Ti$_2$Ni$_6$B (Fm$\bar{3}$m, cubic)
functional: WC
volume per atom: 11.1 Å^3/atom

YMn7O12 (Im-3)
functional: r2SCAN+U
bare intraband plasma frequency ħω_p: 2.52 eV
lowest plasmon frequency: 1.84 eV
photon-energy span of the clear window above the plasmon: 0.00 eV
solar absorptance of an opaque sample: 67 %
daylight transmission at 10 nm thickness: 84 %
average interband ε₂ between 800 and 2500 nm: 9.9

NaRhSn (Pnma, orthorhombic)
functional: r2SCAN
volume per atom: 20.8 Å^3/atom

AgSbF$_6$ (Ia$\bar{3}$, cubic), F monovacancy (V$_{\mathrm{F}}$)
functional: r2SCAN with HSE06 band edges
(+/0) defect level above the top of the valence band: 1.62 eV
(+/0) defect level below the bottom of the conduction band: 2.11 eV
(0/-) defect level above the top of the valence band: 2.13 eV
(0/-) defect level below the bottom of the conduction band: 1.60 eV

MnTiV$_2$O$_6$ (P1, triclinic)
functional: r2SCAN+U
convex hull distance ΔE$_{hull}$: 29 meV atom⁻¹
theoretical density: 4.76 g/cc

Ag2HgI4 (I-4)
functional: r2SCAN+rVV10
C16: 0.3 GPa

Cs$_2$LiVO$_4$ (Cmc2$_1$, orthorhombic)
functional: r2SCAN
remark: signs depend on the cell's orientation
ionic contribution to the electro-optic coefficient r$_{13}$: -2.30 pm/V
ionic contribution to the electro-optic coefficient r$_{51}$: -2.27 pm/V
ionic contribution to the electro-optic coefficient r$_{33}$: 2.28 pm/V
ionic contribution to the electro-optic coefficient r$_{23}$: 0.27 pm/V
ionic contribution to the electro-optic coefficient r$_{42}$: 0.19 pm/V

Sc$_3$Au$_2$Ga (P4/mmm, tetragonal)
functional: r2SCAN
volume per atom: 19.2 Å^3/atom

cubic KCl (110) deposited on cubic LuNiSb (110), lattice match 3
functional: r2SCAN+rVV10 with HSE06 band edges
E$_v$(KCl) - E$_v$(LuNiSb): -6.03 eV
E$_c$(KCl) - E$_c$(LuNiSb): 0.217 eV

stannite Cu$_2$CdSnSe$_4$ (I$\bar{4}$2m, tetragonal)
functional: HSE06
theoretical bandgap: 0.61 eV
measured: band gap = 0.89 eV

NiMoO$_4$ (Cmcm, orthorhombic)
functional: r2SCAN+U
average phonon frequency of the Ni atoms: 211 1/cm
average phonon frequency of the Mo atoms: 296 1/cm
average phonon frequency of the O atoms: 456 1/cm

La$_3$NiAl$_4$ (Pmmn, orthorhombic)
functional: r2SCAN
density of electronic states at ε$_F$: 0.64 per eV per atom